We ran HSE06+D3 on tetrachlorosilane (space group I-43m) (under an applied pressure of 1.5 GPa) and found that its computed Eg (direct) is 7.453 eV and its direction-averaged hole mass mh (harmonic mean) is 1.653 m0.
We ran DD-r2SCANH on fcc argon (under an applied pressure of 2 GPa) and found that its computed Eg (direct) is 14.14 eV. Measurements on Ar (Fm-3m) at ambient pressure find a band gap of 14.2 eV (exciton series limit in absorption and reflection).
When TiGeO4 (space group I41/amd) is calculated with HSE06 hybrid DFT, the computed Eg (direct) is 4.503 eV and the direction-averaged hole mass mh (harmonic mean) is 1.327 m0.
We ran LDA (VWN) on LiSrH3 (space group Pm-3m) (on the lattice of LiBaH3) and found that its computed Eg (direct) is 2.606 eV.